{"formula": "Sr₂PdP₃", "sg": "P2₁/c", "xc": "r²SCAN", "states at the Fermi level [per eV per atom]": 0.42}
{"formula": "AlTe", "sg": "R3m", "xc": "r2SCAN+rVV10", "bulk over shear modulus": 1.57, "longitudinal sound speed [km/s]": 3.37, "transverse sound speed [km/s]": 1.98, "mean sound speed [km/s]": 2.19, "Debye temperature [K]": 207, "minimum lattice thermal conductivity [W/(m K)]": 0.41}
{"formula": "melt-quenched amorphous Si₀.₉₅Y₀.₀₅O₀.₄₃₉N₁.₀₂₄", "xc": "r2SCAN+rVV10", "remark": "a learned potential made the glass; this method failed its lab check; its conductivities tend to be low", "Allen-Feldman thermal conductivity at 300 K [W/(m K)]": 1.18, "thermal diffusivity at 300 K [mm²/s]": 0.581}
{"formula": "SrCu₂Si", "sg": "R3̄m", "xc": "r²SCAN", "absorption of a small sphere in water (400 to 700 nm) [μm²/μm³]": 28, "absorption of a small sphere in water (700 to 1350 nm) [μm²/μm³]": 5.5}
{"formula": "MnN", "sg": "Pmmn", "measured": "MnN (I4/mmm): bulk modulus 173 GPa (powder, X-ray diffraction in a diamond anvil cell)", "xc": "r²SCAN", "bulk modulus [GPa]": 96}
{"formula": "CaMg₂", "sg": "Fd3̄m", "measured": "CaMg2 (P63/mmc): Poisson's ratio 0.22 (single crystal, from measured single-crystal elastic constants), bulk modulus 31.5 GPa (single crystal, Hill average of measured single-crystal elastic constants); CaMg2 (P63/mmc): shear modulus 21.3 GPa (Voigt average from measured stiffnesses)", "xc": "r²SCAN", "shear modulus [GPa]": 22.8, "Young's modulus [GPa]": 55.2, "Poisson ratio": 0.21, "density [g/cm³]": 1.73, "hydrostatic bulk modulus [GPa]": 31.6, "universal anisotropy index": 0.40}
{"formula": "AgAlSe₂ (101) (I4̄2d)/Sb₂Se₃ (100) (Pnma) interface", "xc": "r2SCAN+rVV10 with HSE06 band edges", "valence offset (film less substrate) [eV]": -0.0218, "conduction offset (film less substrate) [eV]": 0.950}
{"formula": "Ni₄NbWAl₆", "sg": "C2/m", "xc": "PET-OMat-S (machine-learned potential)", "lowest optical phonon at the zone centre (negative if imaginary) [cm⁻¹]": 28.56}